DFT results

ZrSi2 [Cmcm], at 3 GPa by DFT-PBEsol (remark: without LO-TO splitting) → ω_max(Γ) 458 cm^-1
ScNaTe₂ [P3̄m1] by DFT-PBEsol (remark: without LO-TO splitting) → ω_max(Γ) 255 cm^-1
TaNi₅ [Cmmm] by DFT-r2SCAN (remark: without LO-TO splitting) → ω_max(Γ) 275 cm^-1
Ti₃Pt₃Ge₂C [I4̄m2] by PET-OMAD-S (machine-learned potential) (remark: without LO-TO splitting) → ω_max(Γ) 327 cm^-1
CsSbO₂ [C2/c] by DFT-r2SCAN (remark: without LO-TO splitting) → ω_max(Γ) 632 cm^-1
Na₂CoNiO₄ [C2/m] by MACE-MPA-0 (machine-learned potential) (remark: without LO-TO splitting) → ω_max(Γ) 444 cm^-1
Ga₂AlNAs₂ [Cm] by MACE-MPA-0 (machine-learned potential) (remark: without LO-TO splitting) → ω_max(Γ) 515 cm^-1
BSeF [P3m1] by r2SCAN+rVV10 (remark: without LO-TO splitting) → ω_max(Γ) 1229 cm^-1
ordered CdS₀.₂₅Se₀.₅Te₀.₂₅ [P4̄m2], at 2 GPa by DFT-HSE06 (remark: without LO-TO splitting) → ω_max(Γ) 261 cm^-1
C₁₈H₈N₄O₂ [C2/m], at 4 GPa by MACE-MPA-0+D3(BJ) (machine-learned potential) (remark: without LO-TO splitting) → ω_max(Γ) 3280 cm^-1
TaSi [Pnma], -1% uniaxial strain along [001] by DFT-PBEsol (remark: without LO-TO splitting) → ω_max(Γ) 442 cm^-1
CaPdF₅ [C2/c] by DFT-r2SCAN (remark: without LO-TO splitting) → ω_max(Γ) 597 cm^-1
Sc₅BiTe₄ [Immm] by PET-MAD-S 1.6 (machine-learned potential) (remark: without LO-TO splitting) → ω_max(Γ) 212 cm^-1
ZrPo [P6₃/mmc], +1.5% uniaxial strain along [1-100] by DFT-HSE06 (remark: without LO-TO splitting) → ω_max(Γ) 177 cm^-1
SrMgAg₂Si₂ [P3̄m1] by PET-OMat-S (machine-learned potential) (remark: without LO-TO splitting) → ω_max(Γ) 249 cm^-1
anti-Ruddlesden–Popper Ca₄Bi₂O, +1.5% shear strain between [100] and [001] by DFT-r2SCAN (remark: without LO-TO splitting) → ω_max(Γ) 316 cm^-1
Ru₅Ni [P4/mmm] by DFT-PBEsol (remark: without LO-TO splitting) → ω_max(Γ) 253 cm^-1
Ge₂Si [Fm3̄m] by DFT-HSE06 (remark: doubtful: it relaxed to a cell whose proportions differ from the given one's by over 8%; without LO-TO splitting) → ω_max(Γ) 246 cm^-1
Na₂PbGeCl₆ [R3] by DFT-PBEsol (remark: without LO-TO splitting) → ω_max(Γ) 240 cm^-1
Li₂ZnSiO₄ [C2/m] by MACE-MPA-0 (machine-learned potential) (remark: without LO-TO splitting) → ω_max(Γ) 654 cm^-1
S [Cmcm] by vdW-DF3-opt1 (remark: without LO-TO splitting) → ω_max(Γ) 707 cm^-1 [measured: S (Fddd): highest zone-centre phonon 476.8 cm⁻¹ (vibrational spectroscopy below 20 K)]
Sr₂Cu₃Al [Cm] by DFT-PBEsol (remark: without LO-TO splitting) → ω_max(Γ) 252 cm^-1
tetragonal AgInSe₂, -4.5% uniaxial strain along [110], other dimensions held by GAM (remark: without LO-TO splitting) → ω_max(Γ) 190 cm^-1 [measured: unstrained AgInSe2 (I-42d): highest zone-centre phonon 219 cm⁻¹ (single crystal, polarised far-infrared reflectivity at room temperature)]
SrZnO2 [R-3m] by PBEsol+D3(BJ)+U (remark: without LO-TO splitting) → ω_max(Γ) 767 cm^-1